First-principles data

With r2SCAN, we obtain for Zr2PdPt (Amm2) a mean Bader charge (Zr) of 1.71 e, a mean Bader charge (Pd) of -1.51 e and a mean Bader charge (Pt) of -1.92 e.
In the lab, Eu3In2P4 (Pnnm) shows a = 6.699, b = 16.097, c = 4.271 Å (90 K, diffraction, on the paper's own axes). With r2SCANh, we obtain for Eu3In2P4 (Pnnm) a lattice constant a of 6.735 Å, a lattice constant b of 16.067 Å and a lattice constant c of 4.276 Å.
Calculations on Mn3Co4Ge (I4/mmm) (+0.8% biaxial strain in the (100) plane) with r2SCAN yield a lowest optical phonon at the zone centre (negative if imaginary) of 173.7 cm⁻¹.
Calculations on BiB3O6 (Pca21) with r2SCAN+rVV10 yield a formation energy of -2.37 eV/atom.
With the study of a defect (r2SCAN, along one configuration coordinate), we obtain for Ru_Nb in LiNb3O8 (P2_1/c) a width of the defect's emission band at half its height, at 300 K of 0.58 eV and a defect's Huang-Rhys factor of 6.8.
With r2SCAN, we obtain for ErIr3B2 (P6/mmm) a colour CIELAB (L*) of 80, a colour CIELAB (a*) of -3, a colour CIELAB (b*) of 9 and a colour CIELAB (C*) of 10.
With r2SCAN+rVV10, we obtain for TlAlSe2 (C2/c) an energy above hull of 0.0 meV/atom, a cohesive energy of 3.75 eV/atom, a density of 5.83 g/cm³ and a formation energy with spin-orbit coupling of -0.834 eV/atom.
With r2SCAN+rVV10, we obtain for C10H12F6NO2P (P-1) a field gradient Vzz (P) of -0.95 ×10²¹ V/m², a field gradient's asymmetry (P) of 0.07, a field gradient Vzz (N) of -2.97 ×10²¹ V/m², a field gradient's asymmetry (N) of 0.40, a quadrupole coupling size (N) of 1.47 MHz and a highest NQR line (N) of 1.25 MHz.
Calculations on the ScNi/3C-SiC(001) interface with r2SCAN yield an interface energy of 1.08 J/m².
Calculations on Na2CdSnTe4 (I-4) with GAM yield a volume of 41.5 Å³/atom.
Measurements on MgSiN2 (Pna21) find a smallest direct gap of 6.35 eV (film, optical transmittance). With HSE06, we obtain for orthorhombic MgSiN2 (Pna21) a calculated least direct gap of 5.98 eV.
Calculations on ScMnGe (P-62m) with PBEsol+DMFT yield a largest lasting moment of a d shell in the paramagnet of 3.165 μB and a largest instantaneous moment of a d shell of 3.404 μB.
With r2SCAN with HSE06 band edges, we obtain for C on O's site in MgSeO4 (Pnma) (site 8d at 0.12 0.05 0.33, in equilibrium with the phases into which the crystal would decompose) (remark: further charges may be stable) a formation energy with Fermi level at valence band top (charge +3) of 0.32 eV, a formation energy with Fermi level at valence band top (charge +2) of 0.09 eV, a formation energy with Fermi level at valence band top (charge +1) of 2.59 eV, a formation energy with Fermi level at valence band top (charge 0) of 7.05 eV, a formation energy with Fermi level at valence band top (charge -1) of 11.70 eV and a formation energy with Fermi level at valence band top (charge -2) of 15.90 eV.
With r2SCAN+rVV10, we obtain for Sr2(CN2)Cl2 (C2/m) a formation energy of -1.87 eV/atom.
Calculations on Rb2TeBr2Cl4 (I4/m) with r2SCAN+rVV10 yield a gap slope with pressure of -144 meV/GPa, a calculated gap slope with log volume of 2.31 eV, a calculated least direct gap slope with log volume of 1.19 eV and a hydrostatic bulk modulus of 16.1 GPa.
With r2SCAN, we obtain for Li2BeH4 (P21/c) a bulk over shear modulus of 1.60, a longitudinal sound speed of 8.37 km/s, a transverse sound speed of 4.89 km/s, a mean sound speed of 5.42 km/s, a Debye temperature of 795 K and a minimum lattice thermal conductivity of 2.4 W/(m K).
With r2SCAN, we obtain for the SrVO3/Si(001) interface an interface energy of -1.84 J/m².
Calculations on a fcc Ni(100)/α-W(100) stack with r2SCAN+rVV10 yield a work of separation of 5.36 J/m², a shortest distance across of 2.31 Å and a contact potential of 0.661 eV.
With HSE06, we obtain for LiMgPSe4 (I-4) a calculated least direct gap of 3.01 eV and a calculated band gap with spin-orbit coupling of 2.65 eV.
With LDA, we obtain for ordered Cd0.2Hg0.2Zn0.6Te (Imm2) a formation energy of -0.35 eV/atom.
With WC, we obtain for CrS (P6_3/mmc) (-1.2% (0001) biaxial strain) a magnetic moment of 0.00 μB/atom.
With r2SCAN, we obtain for the (10-11) Nb2Mn3Ni surface (P6_3/mmc) (a half layer of Nb termination above 2 Mn and, on the other side, a half layer of Nb termination above NbMn) a mean surface energy of 2.37 J/m² and a mean tensile surface stress averaged over directions of 0.8 N/m.
Calculations on cubic K2ReCl6 with r2SCAN+rVV10 yield a calculated band gap of 1.64 eV.
With r2SCAN+U, we obtain for AgNiF4 (Cmmm) an interband ε2 (0.5 eV) of 5.9, an interband ε2 (0.75 eV) of 4.1, an interband ε2 (1 eV) of 0.50, an interband ε2 (1.25 eV) of 0.16, an interband ε2 (1.5 eV) of 2.7 and an interband ε2 (2 eV) of 1.6.